Simulation summary

With PET-MAD, we obtain for Ca$_4$Rh$_6$TlP$_6$ (No. 229) (temperature: 1200) an average linear CTE (300–1200 K, MD with a universal MLIP) of 14.3 ppm/°C and an α$_{max}$ − α$_{min}$ among the a, b and c axes (300 K to 1200 K, uMLIP-MD) of 0.0 ppm/°C.
Calculations on Rb2CoCl6 (Fm-3m) with r2SCAN+U (remark: the magnetic order is undecided) yield a net magnetization of 0.1 Bohr magnetons per atom.
Calculations on geikielite (MgTiO3) (R-3) with HSE06 hybrid DFT yield a calculated direct gap E$_g$^dir of 5.33 eV. Experimentally, it has a band gap of 3.7 eV (geikielite).
With Boltzmann equation in r2SCAN, we obtain for ordered In$_{0.25}$Al$_{0.75}$BO$_3$ (No. 155) (temperature: 300) an average κ$_L$ (r2SCAN, 300 K) of 9.9 W/mK, a lattice thermal conductivity along the least conductive direction at 300 K (BTE, r2SCAN) of 9.53 W/mK, a lattice thermal conductivity anisotropy ratio κ$_{max}$/κ$_{min}$ at 300 K (BTE, r2SCAN) of 1.11, a ⟨Γ/ω⟩ (phonon BTE, r2SCAN, 300 K) of 1.1 % and a r2SCAN BTE coherent share of κ$_{lat}$ at 300 K of 7 %.
With r2SCAN+rVV10, we obtain for Cs2MnAuAs (P4/nmm) a density of 5.30 g cm⁻³, a decomposition energy (negative if stable) of 81 meV/atom, a cohesive energy of the solid of 2.84 eV atom⁻¹ and a total density of states (TDOS) at E$_F$ of 0.55 per eV per atom.
With a symmetry test for polarity (on r2SCAN's structure), we obtain for ScAl$_3$C$_3$ (No. 194) an ideal switching field of 0.0 MV/cm.
With DFT (PBEsol), we obtain for Hf$_3$SiO$_8$ (No. 65) a direction-averaged optical dielectric constant of 4.596 and a n$_∞$ (orientational average) of 2.144.
Calculations on NbMo (P21/m) with r2SCAN meta-GGA yield a lowest ω$_{opt}$(Γ) (< 0 if imaginary) of 180.7 cm⁻¹.
With r2SCAN meta-GGA, we obtain for rosiaite-type SrSb$_2$O$_6$ a hole effective mass in the heaviest direction of 8.22 m0, an energy separation to the next band at the valence band maximum of 0.42 eV, a minimum energy separation to the next conduction band for states near the CBM of 2.89 eV and a minimum splitting between the top two valence bands near the VBM of 0.09 eV.
Calculations on FeF3 (C2221) with r2SCAN+U yield a density of 3.22 g cm⁻³ and a decomposition energy (negative if stable) of 177 meV/atom. Experimentally, FeF3 (D0_12, R-3c) has a density of 3.52 g/cm³.
Calculations on MgGeN$_2$ (No. 166) (-1.5% isotropic strain within the (0001) plane) with DFT (PBEsol) yield a calculated E$_g$ of 2.5 eV. As measured, MgGeN2 (Pna21) has a band gap of 4.28 eV (film, optical transmittance).
Calculations on CrPt$_3$ (No. 194) with r2SCAN meta-GGA yield a heat of formation of -0.3 eV atom⁻¹.